[a calculation of masses (PBEsol's bands fitted to HSE06's, without spin-orbit coupling)] double perovskite Ba2LuSbO6, carriers: electrons: HSE06 electron effective mass along the lightest direction = 0.36 mₑ, HSE06 conduction-band effective mass in the heavy-mass direction = 0.36 mₑ, electron density-of-states effective mass (HSE06) = 0.35 mₑ, assured m*_DOS,e (HSE06) = 0.35 mₑ, n-type Fermi surface complexity factor Nv*K* from HSE06 = 1.0, assured electron Fermi-surface complexity factor Nv*K* at the HSE06 level = 1.0
[DFT-PBEsol] rock-salt TiN (Fm-3m): bulk modulus K = 300 GPa; vs experiment: bulk modulus = 270 GPa (polycrystal, 298 K)
[r2SCAN+rVV10] Ca3AsN (#74) (remark: without LO-TO splitting): top zone-centre optical mode = 472 1/cm
[DFT-PBEsol] NaCl-type LiI, -1.5% biaxial strain in the (001) plane (remark: doubtful): directionally averaged hole effective mass (harmonic mean) = 0.622 mₑ
[DFT-PBEsol] GaAlN2 (#123), -1.5% uniaxial strain along [110]: shear modulus (VRH average) = 187.0 GPa, Hill-averaged Young's modulus = 450.6 GPa, energy relative to the unstrained structure = 2.041 meV/atom, uniaxial stress σ (positive in tension) = -4.636 GPa, Poisson's ratio from the Hill-averaged bulk and shear moduli = 0.205
[DFT-r2SCAN] rock-salt CaTe (Fm-3m), +1% biaxial strain in the (001) plane: energy relative to the unstrained structure = 1.833 meV/atom, half-trace of the in-plane stress tensor (compression negative) = 0.943 GPa
[r2SCAN+rVV10] (H3O)Na2(HF)2(HF2)F2 (#12): volumetric mass density = 1.98 g/cm^3, energy above the lowest-energy combination of other phases = 32 meV/atom, atomization energy per atom = 3.57 eV atom⁻¹
[DFT-r2SCAN] B11 ZrAg: 300 K lattice-scattering resistivity in the basal plane = 15.40 μΩ cm, phonon-induced electrical resistivity in the c direction at 300 K = 18.11 μΩ cm, total EPC strength λ = 0.281, 300 K electron mean free path = 8.619 nm
[a test of r2SCAN's magnetic order (no splitting calculated)] Sr2CoInO5 (#46): mean AM spin splitting at the HSE06 level = 0.000 eV
[DFT-r2SCAN] KNbWO6 (#1): high-frequency dielectric constant ε∞ = 4.29, lowest optical phonon frequency = 39 1/cm, wavenumber of the highest vibrational mode at the Brillouin zone center with TO–LO splitting = 975 1/cm, highest principal index of refraction = 2.11, largest principal Born effective charge of Nb = 11.26 e
[DFT-r2SCAN] PdGaAl (#216): integrated solar absorptance A_sol of an optically flat surface = 19 %, Q_LSP (−ε′/ε″) at 633 nm = 4.41, power reflection coefficient at 633 nm = 90 %, daylight transmittance at a film thickness of 10 nm = 57 %, reflectance difference between polarizations at 633 nm = 0 points, plasma frequency anisotropy ωp,mid/ωp,max along the principal axes = 1
[WC] cubic BAs (#216), +1.5% biaxial strain in the (001) plane: calculated energy gap = 0.8 eV; vs experiment: unstrained BAs (zincblende, F-43m): band gap = 1.83 eV (single crystal, UV-Vis transmission)
[DFT-PBEsol] HfSiC2 (#160), +1% uniaxial strain along [0001]: energy relative to the unstrained structure = 1.235 meV/atom, uniaxial stress σ (positive in tension) = 3.221 GPa
[DFT-r2SCAN] TlMo3O8 (#164): volumetric mass density = 4.82 g/cm^3, energy above the lowest-energy combination of other phases = 43 meV/atom, atomization energy per atom = 5.42 eV atom⁻¹
[AM05] Hg2STe (#160), (11-20) surface, 6.6 Å film: calculated energy gap = 1.2 eV